Calculated properties

* rhombohedral Co₃Te₈ (R-3, no. 148): r2SCAN meta-GGA mean field temperature 144 K, Curie Weiss temperature 144 K, magnon bandwidth 345 meV
* rhombohedral KZn₂BO₃Cl₂ (R32, no. 155): SevenNet-l3i5+D3(BJ) (machine-learned potential) volume 20.6 Å³ per atom
* orthorhombic Nd₃SbO₇ (Cmcm, no. 63): r2SCAN meta-GGA (remark: has imaginary modes) most imaginary phonon frequency -40 cm-1, highest phonon frequency 758 cm-1
* monoclinic SrCrSeO₆ (C2, no. 5): r2SCAN meta-GGA elastic constant (C11) 273 GPa, elastic constant (C12) 110 GPa, elastic constant (C13) 58.3 GPa, elastic constant (C22) 251 GPa, elastic constant (C23) 54.8 GPa, elastic constant (C33) 137 GPa
* HfZrO4 (Pc), W on Hf's site next to a vacancy of Hf, an ordered alloy: r2SCAN meta-GGA (remark: the host may rearrange around W_Hf–v_Hf(+1); W_Hf–v_Hf can rearrange into a lower defect; a level of W_Hf–v_Hf may be missing) metastable transition level above valence band (+1/0) 0.87 eV
* rhombohedral Ra₃Yb₄O₉ (R32, no. 155): HSE06 hybrid DFT calculated least direct gap 4.25 eV
* vacancy-ordered double perovskite cesium hexaiodotellurate(IV): r2SCAN+rVV10 and r2SCAN strongest infrared line 160 cm-1, strongest infrared line's intensity 781 km/mol, total infrared intensity 887 km/mol, highest polar longitudinal frequency 179 cm-1
* tetragonal SrOs₂P₂ (I4/mmm, no. 139): r2SCAN meta-GGA field gradient Vzz (Sr) -4.93 ×10²¹ V/m², field gradient's asymmetry (Sr) 0.00, quadrupole coupling size (Sr) 36.3 MHz, highest NQR line (Sr) 6.06 MHz, field gradient Vzz (P) -1.37 ×10²¹ V/m², field gradient's asymmetry (P) 0.00
* MgCdSi2P4 (I-4), Si on Mg's site, in the growth that favours it most: r2SCAN with HSE06 band edges formation energy with Fermi level at valence band top (charge +2) -1.09 eV, formation energy with Fermi level at valence band top (charge +1) 0.16 eV, formation energy with Fermi level at valence band top (charge 0) 1.79 eV, formation energy with Fermi level at valence band top (charge -1) 4.29 eV, formation energy with Fermi level at valence band top (charge -2) 6.96 eV
* BiAlSe2 (R-3m): r2SCAN+rVV10 (remark: metallic, and in good metals electrons carry most of the heat) bulk over shear modulus 2.96, longitudinal sound speed 3.82 km/s, transverse sound speed 1.84 km/s, mean sound speed 2.07 km/s, Debye temperature 212 K, minimum lattice thermal conductivity 0.49 W/(m K)
* monoclinic Bi₂Si₂O₇ (P2₁/c, no. 14): r2SCAN meta-GGA bulk modulus 47 GPa
* orthorhombic NaTa₃O₈ (Ibam, no. 72), native O interstitial (Oᵢ): r2SCAN with HSE06 band edges zero phonon line (electron capture at charge +2) 3.18 eV, relaxation energy (electron capture at charge +2) 3.01 eV
* Ti4C2GeSn (P-6m2), (11-20) surface, 4.7 Å film: HSE06 hybrid DFT work function 3.34 eV
* rhombohedral Sr₂MgTeO₆(11-20) (R-3, no. 148): r2SCAN meta-GGA surface energy 1.37 J/m²
* CrB-type calcium monosilicide: r2SCAN meta-GGA volume 23.7 Å³ per atom; vs observed: volume 24.22 Å³/atom (diffraction)
* triclinic BaAgPb₂F₈ (P-1, no. 2): r2SCAN meta-GGA volume 17.4 Å³ per atom